[r2SCAN] tetragonal Ca₂MgIr₄P₃ (space group P4̄m2, tetragonal): CIELAB lightness L* = 77, CIE a* = -1, CIELAB b* (+ yellow, − blue) = 2, CIELAB chroma C* = 2
[r²SCAN+rVV10 with HSE06 band edges] F-43m ZnS(110) on Pnma Bi2S3(100): valence band step from the substrate to the film = 0.0765 eV, conduction band step from the substrate to the film = 1.85 eV
[r2SCAN] AgIn(SO4)2 (space group C2/m): compression modulus = 43 GPa
[PBEsol] MoP (space group P-6m2), +1.5% biaxial strain in the (0001) plane: cell volume per atom = 14.4 A^3/atom [observed: unstrained MoP (P-6m2): volume 14.35 Å³/atom (diffraction)]
[HSE06] monoclinic Cu₂HgSiTe₂Se₂ (space group C2, monoclinic): theoretical smallest valence-to-conduction band separation at the same k-point = 0.84 eV, theoretical band gap in the presence of spin-orbit coupling = 0.73 eV, theoretical minimum vertical band gap in the presence of SOC = 0.73 eV
[r2SCAN] monoclinic Y₃Pd₂Ga₄ (space group C2/m, monoclinic) (remark: metallic, and in good metals electrons carry most of the heat): B/G = 1.87, longitudinal speed of sound = 4.74 km s⁻¹, vt = 2.65 km s⁻¹, Debye sound velocity vD = 2.95 km s⁻¹, Debye temperature = 323 K, minimum lattice thermal conductivity κ_min = 0.76 W/mK
[r²SCAN+rVV10] film of Cu₂SnS₃(010) on AlAs(100): ideal work of separation = 1.56 J/m2, shortest nearest-neighbour distance across the interface = 2.25 angstrom, interface dipole = -0.39 eV
[r2SCAN] hexagonal LaRh₃Zn₂ (space group P6/mmm, hexagonal): G = 61.5 GPa, E-modulus = 162 GPa, Poisson ratio = 0.32, ρ = 9.30 g/cc, bulk modulus B = 146 GPa, A^U = 0.06
[r2SCAN] trigonal Ta₆C₂N (space group P312, trigonal): ρ = 15.24 g/cc, energy above the convex hull of competing phases = 31 meV atom⁻¹, cohesion energy = 8.31 eV/atom, density of states at the Fermi level = 0.29 per eV per atom
[r2SCAN] tetragonal Ca₂BeGe₂O₇ (space group P4̄2₁m, tetragonal): root-mean-square displacement of oxygen along the c axis at 298 K = 0.093 angstrom
[r²SCAN+rVV10] film of Ti₂N(111) on GaF₃(101̄4): shortest nearest-neighbour distance across the interface = 2.01 angstrom, interface dipole = -2.06 eV
[r²SCAN+U+rVV10] Tl2Cu3Br8 (space group C2/m): spectral width of the hyperbolic regime = 0.00 eV, interband ε2 averaged over 800–2500 nm = 11
[r2SCAN] orthorhombic Ca₄ZnAl₃ (space group Pmm2, orthorhombic): Ca 3d partial density of states at the Fermi level per eV per Ca atom = 0.42, Zn 3d partial density of states at the Fermi level per eV per Zn atom = 0.006, Al 3p partial density of states at the Fermi level per eV per Al atom = 0.48
[r²SCAN with HSE06 band edges] rhombohedral BaSnF₆ (space group R3̄, rhombohedral), F self-interstitial (Fᵢ), Δμ at the growth limit of lowest defect ΔHf: midgap formation energy = 1.35 eV
[r²SCAN shifted to the HSE06 gap] orthorhombic FrAgF₄ (space group Immm, orthorhombic): lowest photon energy with direct absorption coefficient α_dir ≥ 1 μm⁻¹ = 3.98 eV, theoretical onset energy in excess of the band gap Eg = 0.25 eV, lowest photon energy with direct absorption coefficient α_dir ≥ 10 μm⁻¹ = 4.21 eV, direct-transition absorption coefficient α(589 nm) = 0.00 per μm, maximum theoretical PV efficiency for a 0.5-micrometer-thick absorber (direct absorption only) = 0.0 %
[r2SCAN] hexagonal TiIrAl (space group P6̄2m, hexagonal): magnitude of e²qQ/h at the Al site = 8.14 MHz, highest Al NQR frequency = 2.38 MHz
[r²SCANh] triclinic Ga₁₆RhSn₆TaO₄₀ (space group P1, triclinic): total magnetic moment per atom = 0.00 Bohr magnetons per atom
[r2SCAN] orthorhombic Zr₃Ti₂Cu₃ (space group Immm, orthorhombic): principal EFG component Vzz at the Ti site = -1.92 ×10²¹ V/m², ηQ(Ti) = 0.39, magnitude of e²qQ/h at the Ti site = 11.4 MHz, highest Ti NQR frequency = 2.41 MHz
[r2SCAN] Hf2ZrN (space group Pnna): elastic stiffness constant C11 = 287 GPa, elastic stiffness constant C12 = 71.9 GPa, elastic stiffness constant C13 = 84.0 GPa, elastic stiffness constant C22 = 294 GPa, elastic stiffness constant C23 = 77.2 GPa, elastic stiffness constant C33 = 271 GPa
[r2SCAN] monoclinic Li₂Cu₂O₃ (space group P2/m, monoclinic): theoretical Eg = 0.38 eV
[HSE06] orthorhombic Y₃IrO (space group Cmcm, orthorhombic), (100) slab, film thickness 7.3 Å: theoretical Eg = 0.00 eV
[r2SCAN] cubic K₂GaNpO₆ (space group Fm3̄m, cubic): energy above the ground-state hull = 81 meV atom⁻¹, cohesion energy = 4.94 eV/atom, ρ = 6.12 g/cc, formation enthalpy with spin-orbit coupling = -2.387 eV/atom
[HSE06] tetragonal La₃AuN₃ (space group P4/mmm, tetragonal), uniaxial strain ∥ [100]: +2.25%: cell volume per atom = 18.5 A^3/atom
[r²SCAN+rVV10 with HSE06 band edges] Pd(111)/tetragonal zirconia-structured HfO₂(101): n-type Schottky barrier height = 3.14 eV
[HSE06] trigonal CsKPH (space group P3m1, trigonal) (remark: doubtful: two programs disagree under PBEsol): c-axis length = 4.980 angstrom
[r²SCAN+rVV10] tetragonal BaGeP₂ (space group I4̄2d, tetragonal), temp. 600 K: lattice heat conductivity = 0.88 W/mK, isotopically pure lattice thermal conductivity = 0.88 W/mK, lattice thermal conductivity κL for 100 nm grains = 0.74 W/mK, lattice component of thermal diffusivity = 0.55 mm²/s, constant-volume heat capacity = 1.58 MJ/(m³ K), heat-capacity-weighted mean anharmonic linewidth relative to frequency (%) = 6.0
[r2SCAN] tetragonal La₂RuRh₃Si₄ (space group P4̄m2, tetragonal): occupation n_5d per La atom = 2.2, occupied La 5d band center relative to the Fermi level = -2.90 eV, occupation n_4f per La atom = 0.2, occupied La 4f band center relative to the Fermi level = -2.26 eV, occupation n_4d per Ru atom = 7.5, occupied Ru 4d band center relative to the Fermi level = -2.67 eV
[r2SCAN] Ce2Fe2O5S2 (space group I4/mmm): energy above the ground-state hull = 130 meV atom⁻¹, cohesion energy = 5.72 eV/atom, ρ = 5.23 g/cc
[r2SCAN] Zr3Co (space group Pnma): CIELAB lightness L* = 81, CIE a* = -1, CIELAB b* (+ yellow, − blue) = 2, CIELAB chroma C* = 3
[r2SCAN] rhombohedral Ni₄Ga₃Ge (space group R3, rhombohedral): cell volume per atom = 12.3 A^3/atom
[r²SCAN+U] trigonal Mn₄B₂S₆O₂₅ (space group P3̄, trigonal): energy above the ground-state hull = 0.0 meV atom⁻¹, ρ = 3.10 g/cc
[r²SCAN+U] orthorhombic MgFeScO₄ (space group Imma, orthorhombic), temp. 300 K: phonon thermal conductivity along the a axis = 23 W/mK, lattice thermal conductivity κl in the b direction = 27 W/mK, phonon thermal conductivity parallel to c = 23 W/mK